KCuFe2Se4 in No. 13 by DFT-r2SCAN => density ρ 4.10 g/cm3, cohesive energy per atom 3.68 eV per atom
V3RuP4 in No. 64 by DFT-PBE => density ρ 5.82 g/cm3, energy above the lowest-energy combination of other phases 40 meV atom⁻¹, cohesive energy per atom 5.35 eV per atom, total DOS at the Fermi energy 0.54 per eV per atom
NaBaAl4O6N in P63mc by DFT-r2SCAN => density ρ 3.88 g/cm3, cohesive energy per atom 5.92 eV per atom
PaO2I in Cmcm by r2SCAN+rVV10 => density ρ 6.87 g/cm3, energy above the lowest-energy combination of other phases -54 meV atom⁻¹, cohesive energy per atom 6.61 eV per atom
hexagonal LaBr3 in P63/m by r2SCAN+rVV10 => density ρ 5.08 g/cm3, cohesive energy per atom 4.47 eV per atom [observed: density 5.07 g/cm³, cohesive energy 4.32 eV per atom (heats of formation)]
Cs4AsI in I41/amd by r2SCAN+rVV10 => density ρ 3.66 g/cm3, energy above the lowest-energy combination of other phases 32 meV atom⁻¹, cohesive energy per atom 2.15 eV per atom
LaMnGa in Amm2 by DFT-r2SCAN => density ρ 6.22 g/cm3, energy above the lowest-energy combination of other phases 26 meV atom⁻¹, cohesive energy per atom 3.77 eV per atom, total DOS at the Fermi energy 0.27 per eV per atom
MgCuP in Pnma by r2SCAN+rVV10 => density ρ 4.52 g/cm3, energy above the lowest-energy combination of other phases -21 meV atom⁻¹, cohesive energy per atom 3.68 eV per atom
CaTa4C5 in No. 166 by DFT-r2SCAN => density ρ 11.48 g/cm3, cohesive energy per atom 7.73 eV per atom, total DOS at the Fermi energy 0.189 per eV per atom
CrSI in No. 11 by r2SCAN+rVV10 => density ρ 4.58 g/cm3, energy above the lowest-energy combination of other phases 70 meV atom⁻¹, cohesive energy per atom 3.56 eV per atom
rock-salt yttrium monosulfide in No. 225 by DFT-PBEsol => density ρ 4.941 g/cm3, ⟨dNN⟩ 2.729 Å, lattice constant a 5.458 Å, avg. NN distance at the Y site (6 neighbors) 2.729 Å [observed: density 4.92 g/cm³ (cubic), a = 5.492 Å]
Mn3CoSb2 in No. 160 by DFT-r2SCAN => density ρ 7.21 g/cm3, cohesive energy per atom 3.41 eV per atom, total DOS at the Fermi energy 0.31 per eV per atom
LaPtSb in No. 216 by DFT-PBE => density ρ 9.36 g/cm3, energy above the lowest-energy combination of other phases 19 meV atom⁻¹, cohesive energy per atom 5.31 eV per atom, total DOS at the Fermi energy 0.00 per eV per atom
PtBrCl in P21 by r2SCAN+D4 => density ρ 7.04 g/cm3
LiFeF4 in No. 13 by r2SCAN+U => density ρ 3.24 g/cm3, energy above the lowest-energy combination of other phases 32 meV atom⁻¹
defect chalcopyrite CdGa2S4 in I-4 by DFT-r2SCAN => density ρ 3.95 g/cm3, energy above the lowest-energy combination of other phases -30 meV atom⁻¹ [observed: density 4.03 g/cm³ (defect chalcopyrite)]